At the HSE06 hybrid DFT level, ScGaO3 in P63/mmc shows a calculated bandgap of 4.71 eV. At the DFT (PBE) level, YAl3Si in P3m1 shows a calculated bandgap of 0.00 eV. In experiments on unstrained HfB2 (P6/mmm), the band gap is 0 eV (a metal, no gap). At the DFT (PBEsol) level, AlB2-type HfB2 in P6/mmm (+3% shear strain between [1-100] and [11-20]) shows a calculated bandgap of 0.00 eV. At the DFT-LDA level, YRu2P2 in I4/mmm (on the lattice of YRu2Ge2) shows a calculated bandgap of 0.00 eV. At the DFT (PBE) level, α-bismuth iron oxide (-1.5% isotropic strain within the (0001) plane) (remark: not the ground state) shows a calculated bandgap of 0.00 eV. At the HSE06 hybrid DFT level, RbSbBr2F2 in P21/m shows a calculated bandgap of 4.22 eV. According to DFT (PBE), double perovskite La2CoFeO6 in R-3 has a calculated bandgap of 0.55 eV. According to HSEsol, HfBrCl in P21/m has a calculated bandgap of 1.15 eV. According to r²SCAN+rVV10, CsCu12Se12 in Fmmm has a calculated bandgap of 0.00 eV. Measurements on InBO3 (R-3c) find a band gap of 5.4 eV (powder). At the evGW0 level, calcite-type InBO3 in R-3c shows a calculated bandgap of 5.82 eV. According to G0W0 with spin-orbit coupling, SrPb(TeO3)2 in Pm has a calculated bandgap of 3.31 eV. At the r²SCANh level, KRuO2F in I41/a shows a calculated bandgap of 1.21 eV.